First-principles data

monoclinic CdZn₃SSeTe₂ (space group Cm) by r2SCAN → volume 26 Å³ per atom
cubic CuBC₄N₄ (space group P4̄3m), uniaxially strained by -3% along [001] by PBEsol → volume 15 Å³ per atom
orthorhombic PdLaSr (space group Cmcm) by r2SCAN+rVV10 → volume 35 Å³ per atom
rhombohedral FeDyBr (space group R3̄m) by r2SCAN → volume 24 Å³ per atom
tetragonal SnAg₆SO₈ (space group I4₁/amd) by MACE-MPA-0 (machine-learned potential) → volume 15 Å³ per atom
SrCuP2O7 (space group P21/c) by r2SCAN → volume 12 Å³ per atom [observed: volume = 12.35 Å³/atom (293 K, diffraction)]
triclinic SnAl₂ZnN₄ (space group P1) by r2SCAN+D3(BJ) → volume 12 Å³ per atom
tetragonal ZnFe₆Ge (space group P4/mmm) by r2SCAN → volume 12 Å³ per atom